Computed values

When MnAlP (Pnma, No. 62) is calculated with DFT-r2SCAN, the density of states at the Fermi level is 0.23 per eV per atom. We ran DFT-r2SCAN on TiPdPtIn (F-43m, No. 216) and found that its atomic volume is 16.5 Å³/atom. We ran DFT-r2SCAN on Sr-åkermanite (strontium magnesium disilicate) and found that its Raman shift Δν̃ of the most intense peak is 901 1/cm, its strongest Raman peak area as % of total spectral area is 31, its scattering efficiency of the strongest Raman line is 23 ×10⁻⁹ per cm per sr, its Raman efficiency summed over all modes is 72 ×10⁻⁹ per cm per sr and its average electronic dielectric constant is 2.71. When Mg3B7O13Br (F-43c) is calculated with DFT-r2SCAN, the maximum phonon frequency is 1294 1/cm, the highest Γ-point LO phonon wavenumber is 1269 1/cm, the ⟨ω_ph⟩ is 621 1/cm, the Θ_D from the first moment of the phonon DOS is 1192 K, the largest gap in the vibrational density of states (VDOS) is 0 1/cm and the E_ZPE is 115.6 meV atom⁻¹. We ran DFT-HSE06 on cubic ZrO2 (Fm-3m) and found that its atomic volume is 10.9 Å³/atom. In the lab, it shows a volume of 11.34 Å³/atom (diffraction). When InAl3S4 (P6_3mc, No. 186) (+3% (0001) biaxial strain) is calculated with HSE06+D3 (remark: doubtful: two programs disagree under rev-vdW-DF2), the elastic strain energy is 15.78 meV atom⁻¹. We ran DFT-r2SCAN on Hf4CoZn3 (P4/mmm, No. 123) and found that its product of resistivity and electron mean free path along the least favourable axis is 32.0 ×10⁻¹⁶ Ω m² and its degree of transport spin polarisation is 11 %. When Ir2Pt6BeSi3 (P-4m2) is calculated with DFT-r2SCAN, the hardening of the highest Raman-active phonon for 1% linear compression is 27.3 1/cm.